Simulation summary

1. IrPdO₄ [Cmmm]: PBEsol+SOC mean density of states in a window of roughly ±0.4 eV centred on EF 0.609 states/eV per atom, maximum site-projected spin moment 0.178 Bohr magnetons, max. abs. orbital moment on a single atom 0.045 Bohr magnetons
2. PbGa₂O₄ [Ama2]: r2SCAN meta-GGA (remark: signs depend on the cell's orientation) lattice contribution to the linear electro-optic coefficient r51 -2.88 pm/V, lattice contribution to the linear electro-optic coefficient r33 -0.07 pm/V, lattice contribution to the linear electro-optic coefficient r42 0.37 pm/V, lattice contribution to the linear electro-optic coefficient r13 -0.44 pm/V, lattice contribution to the linear electro-optic coefficient r23 -0.35 pm/V
3. FeNi2 [P-3m1]: DFT (PBEsol) crystal density 9.030 g/cc, average nearest-neighbour interatomic distance 2.463 Å, lattice constant a 2.463 Å, unit cell dimension c 6.062 Å, mean Fe-site bond distance (CN = 12) 2.464 Å; vs lab value: FeNi2 (awaruite, Pm-3m): density 8.1 g/cm³ (natural mineral, specific gravity, minor Co, S and SiO2)
4. SnGe₈Si₃ [P3m1]: MS2 (remark: doubtful: so small a gap may close between the k-points) calculated E_gap 0.02 eV
5. Na2Cu2Si4O11 [P-1], at 300 K: r2SCAN meta-GGA lattice thermal conductivity κL of an individual 100 nm crystallite along the a axis 3.3 W/m-K, lattice contribution to the thermal conductivity along b within one grain of size 100 nm 2.5 W/m-K, lattice thermal conductivity κL of an individual 100 nm crystallite along the c axis 1.5 W/m-K
6. MgInSb [Pnma]: r2SCAN+rVV10 dNN(Mg–Sb) 2.84 Å, dNN(In–Sb) 3.10 Å
7. BaSbO₂Cl [Cmcm], Eu incorporated on the Sb sublattice: r2SCAN with HSE06 band edges (remark: further charges may be stable) zero-phonon transition energy for hole capture by the q = -1 defect 2.34 eV, Franck-Condon shift dFC for capture of a hole by a center of charge -1 0.61 eV, average phonon energy for hole capture in charge state -1 43 meV, lower bound on the HR factor for hole capture at charge -1 13.9, classical nonradiative hole-trapping barrier (defect charge -1 before capture) 1.24 eV, PL band maximum ħω_max for radiative capture of a VBM hole in charge state -1 1.74 eV
8. EuRhIn [Pnma]: r2SCAN meta-GGA In 5s PDOS per atom integrated over occupied states 1.1, indium 5s band centre (filled states only, Fermi level at zero) -5.92 eV, In 5p PDOS per atom integrated over occupied states 1.8, indium 5p band centre (filled states only, Fermi level at zero) -2.58 eV
9. ordered ZnS₀.₂₅Se₀.₅Te₀.₂₅ [Pmm2], shear strain of +1.2% between the [100] and [010] directions: r2SCAN meta-GGA total energy per atom referenced to zero strain 0.200 meV per atom, shear stress component 0.229 GPa
10. ordered In₀.₂Al₀.₈P₀.₄As₀.₆ [R3m]: HISS calculated E_gap 1.64 eV
11. C8H9NO3 [P-1]: r2SCAN+rVV10 electron density-of-states effective mass 5.4 m₀, 300 K effective density of conduction-band states NC 3.1e+20 per cm³, energy of the next conduction band above the lowest one 0.14 eV, hole effective mass mp* 6.6 m₀, valence-band density-of-states effective mass 8.9 m₀, effective density of states in the valence band at 300 K 6.6e+20 per cm³
12. Sr2YAlTe5 [Cmc21], Y vacancy: r2SCAN+rVV10 with HSE06 band edges (remark: further charges may be stable) zero-phonon line energy E_ZPL for capture of an electron by the defect with charge -2 0.59 eV, Franck-Condon shift dFC for capture of an electron by a center of charge -2 0.32 eV, average phonon energy for electron capture in charge state -2 16 meV, lower-bound estimate of the Huang–Rhys parameter S for electron trapping in charge state -2 19.4, classical energy barrier to non-radiative electron capture by the defect in charge state -2 0.06 eV
13. LaRuRh2B [P4/mmm]: r2SCAN meta-GGA calculated E_gap 0.00 eV
14. CuCo2Sn2 [P2/c], Ni substituting for Co (11-fold site), 1 in 12: MACE-MPA-0 (machine-learned potential) energy of substitution -0.29 eV
15. BaSrMgIn [F4̄3m]: PET-OMat-S (machine-learned potential) volume per atom 37.2 A^3/atom
16. Zr2Mo2GeC3 [P63/mmc]: linear response in r2SCAN electron-phonon coupling strength 2.64
17. HfZrMo, (100)-cut slab, t ≈ 8 Å, outermost Zr atoms replaced with Sc: DFT (PBEsol) mean density of states in a window of roughly ±0.2 eV centred on EF 1.366 states/eV per atom
18. ZnSe, Vac_Zn-mediated Ti_Zn diffusion, neutral: r2SCAN meta-GGA three-dimensional migration energy 1.23 eV, highest TS energy among impurity hops 1.01 eV
19. Sr₂SiS₄ [P2₁/m]: r2SCANh calculated smallest direct gap 4.19 eV, calculated band gap with SOC 4.02 eV, crystal density 3.20 g/cc, ΔE vs. competing phases -62 meV per atom; vs lab value: optical gap 4.35 eV (roughly, the onset of absorption, at an unstated temperature, by diffuse reflectance, on a powder), band gap 4.35 eV (monoclinic P21/m, powder, diffuse reflectance), density 3.18 g/cm³ (monoclinic, direct density measurement)
20. AlGaSbBi [I212121]: HSE06 hybrid DFT calculated E_gap 0.42 eV
21. Mg4ZnS2Se3 [Imm2], +1.5% biaxial strain in the (001) plane, other dimensions held: PET-MAD-S 1.6 (machine-learned potential) total energy per atom referenced to zero strain 3.843 meV per atom, direction-averaged in-plane stress σip (positive for tension) 1.653 GPa
22. NbSe₂ (0001)/LiI (100) interface: r2SCAN+rVV10 (remark: this method failed a lab check: work of separation) separation work 0.239 J/m^2
23. Zn2OS [I-42d]: HSE06 hybrid DFT calculated E_gap 2.56 eV; vs lab value: ZnO0.5S0.5 (alloy): band gap 2.6 eV (film)
24. NbRu3 [P63/mmc]: r2SCAN meta-GGA bulk modulus B 287 GPa
25. alpha-Co [P6₃/mmc], under uniaxial strain of +2% in the [11̄00] direction: DFT (PBEsol) magnetic moment 1.59 μB/atom; vs lab value: unstrained Co (P63/mmc): saturation moment per atom 1.72 μB (bulk)
26. CaC₂ [I4/mmm]: GW (G₀W₀@r2SCAN) calculated smallest direct gap 4.73 eV, renormalisation factor Z at the valence-band maximum 0.76, quasiparticle residue at the bottom of the conduction band 0.82
27. LuB₂C₂ [P4/mbm]: DFT-LDA mean density of states in a window of roughly ±0.2 eV centred on EF 0.163 states/eV per atom
28. CsKPH₅ [Cm]: PET-MAD-S 1.6 (machine-learned potential) VRH shear modulus G 4.63 GPa, isotropic Young's modulus in the Voigt–Reuss–Hill (VRH) scheme 11.55 GPa, VRH Poisson's ratio 0.248, longitudinal acoustic velocity (polycrystalline average) 2.503 km s⁻¹, isotropic aggregate VS 1.449 km s⁻¹, θD from elastic constants 177.6 K
29. Sr₅Cr₃F₁₉ [P1]: r2SCAN+U formation energy relative to the convex hull 41 meV per atom, crystal density 4.15 g/cc
30. YSc₂Cu₃ [P4/mmm]: r2SCAN meta-GGA Y 4d PDOS per atom integrated over occupied states 2.3, yttrium 4d band centre (filled states only, Fermi level at zero) -2.02 eV, Sc 3d PDOS per atom integrated over occupied states 1.9, scandium 3d band centre (filled states only, Fermi level at zero) -1.90 eV, Cu 3d PDOS per atom integrated over occupied states 9.7, copper 3d band centre (filled states only, Fermi level at zero) -3.32 eV
31. Ca₂Pd₃CuGe₄ [P4̄m2]: r2SCAN meta-GGA interband imaginary permittivity ε″ at 0.5 eV 73, interband imaginary permittivity ε″ at 0.75 eV 46, interband imaginary permittivity ε″ at 1 eV 29, interband imaginary permittivity ε″ at 1.25 eV 23, interband imaginary permittivity ε″ at 1.5 eV 19, interband imaginary permittivity ε″ at 2 eV 8.8
32. half-Heusler TiIrSb(110) slab [F4̄3m], top layer TiIrSb, then TiIrSb, from the bulk band edges: HSE06 hybrid DFT surface ionization potential 4.73 eV